First-principles data

| Crystal | Symmetry | Theory | Isochoric heat capacity C_V at T = 50 K [J/(mol K)] | Isochoric heat capacity C_V at T = 100 K [J/(mol K)] | Isochoric heat capacity C_V at T = 200 K [J/(mol K)] | Isochoric heat capacity C_V at T = 298 K [J/(mol K)] | Isochoric heat capacity C_V at T = 600 K [J/(mol K)] | Isochoric heat capacity C_V at T = 1000 K [J/(mol K)] | experiment |
|---|---|---|---|---|---|---|---|---|---|
| La2 O11 Ti4 | C2/c | r²SCAN | 46 | 128 | 253 | 321 | 393 | 411 | - |
| KNaReH9 | Pnma | r²SCAN | 38 | 70 | 102 | 132 | 200 | 248 | - |
| CdZnTe2 | Cm | r2SCAN+rVV10 | 47.6 | 78.0 | 93.6 | 96.8 | 99.2 | 99.6 | - |
| ordered Mg0.75Zn0.25Se | P-43m | r2SCAN+rVV10 | 14.8 | 29.2 | 42.2 | 46.0 | 48.8 | 49.6 | - |
| Ba1 Bi4 Mg5 | P-3m1 | r2SCAN+rVV10 | 112 | 183 | 228 | 239 | 247 | 248 | - |
| Li6 O7 Zr2 | C2/c | r²SCAN | 24 | 92 | 219 | 284 | 346 | 364 | - |
| ordered CaSe0.5S0.5 | P4/mmm | r²SCAN | 11.4 | 30.4 | 43.6 | 46.8 | 49.2 | 49.6 | - |
| alpha′-FeCo | - | r²SCAN | 4.4 | 21.6 | 39.4 | 44.8 | 48.6 | 49.4 | - |
| ABW-type CsAlSiO4 | - | r²SCAN | 32.9 | 59.5 | 95.9 | 119.0 | 153.3 | 165.9 | - |
| Bi1 Mg3 N1 | Pm-3m | r²SCAN | 23.5 | 58.0 | 95.5 | 109.5 | 120.5 | 123.0 | - |
| ordered Mg0.5Zn0.5O | Pmc21 | r²SCAN | 5.0 | 14.2 | 29.4 | 38.0 | 46.4 | 48.6 | - |
| BaBr2F8 | I-4 | r²SCAN | 86 | 150 | 214 | 241 | 265 | 271 | - |
| ordered W0.875Mo0.125 | Im-3m | r²SCAN | 5.6 | 15.7 | 22.0 | 23.6 | 24.6 | 24.8 | - |
| O3 V1 Y1 | P63cm | r2SCAN+U | 9.5 | 35.5 | 78.0 | 98.0 | 117.0 | 122.0 | - |
| Mg1 O2 Sr1 | Pnma | r²SCAN | 11.2 | 34.0 | 66.0 | 80.8 | 94.0 | 97.6 | - |
| rutile-type vanadium difluoride (VF2) | - | r2SCAN+U | 9.3 | 27.6 | 51.9 | 62.4 | 71.4 | 73.5 | - |
| dimagnesium silicate (Mg2SiO4) | P-3m1 | r²SCAN | 6.3 | 32.2 | 84.0 | 116.2 | 154.7 | 166.6 | Mg2SiO4 (Pnma): heat capacity = 118.5 J/(mol K) (298.15 K, evaluated table of thermochemical data) |
| germanium(II) fluoride (GeF2) | P212121 | r2SCAN+rVV10 | 21.6 | 41.4 | 59.4 | 66.6 | 72.6 | 74.1 | - |
| As1 H1 O5 Te1 | P21/c | r2SCAN+rVV10 | 26.4 | 60.0 | 105.6 | 132.8 | 170.4 | 184.8 | - |
| ZnV2Te2O10 | P-1 | r²SCAN | 45 | 118 | 222 | 279 | 344 | 362 | - |
| 1T-hafnium(IV) sulfide (HfS2) | P-3m1 | r2SCAN+rVV10 | 16.8 | 37.2 | 60.0 | 67.5 | 72.9 | 74.1 | - |
| Al1 As1 Se1 Si1 | P3m1 | r2SCAN+rVV10 | 23.6 | 48.0 | 76.4 | 87.6 | 96.4 | 98.4 | - |
| Ba8 O22 V7 | C2/m | r2SCAN+U | 181 | 388 | 622 | 740 | 862 | 899 | - |
| Li1 Rb1 Se1 | P4/nmm | r2SCAN+rVV10 | 29.4 | 49.2 | 64.8 | 69.9 | 73.5 | 74.4 | - |